Simulation summary

Calculations on Rh2TaB4 (space group Immm) (uniaxial [001] strain of +1.5%) with HISS yield a volume of 9.3 Å³ per atom.
With DFT-r2SCAN, we obtain for V5ZrO3 (space group P31m) a volume of 11.4 Å³ per atom.
With DFT-r2SCAN, we obtain for Mg41Pr5 (space group I4/m) a volume of 24.4 Å³ per atom.
With DFT-HSE06, we obtain for hafnium monosilicide (space group F-43m) a volume of 27.9 Å³ per atom. When HfSi (Pnma) is measured, the volume is 16.97 Å³/atom (diffraction).